First-principles data

With DFT-PBE, we obtain for galena (PbS) (under 4.5 GPa) a volume of 25.1 Å³ per atom. In experiments on PbS (Fm-3m) at ambient pressure, the volume is 25.91 Å³/atom (150 K, diffraction).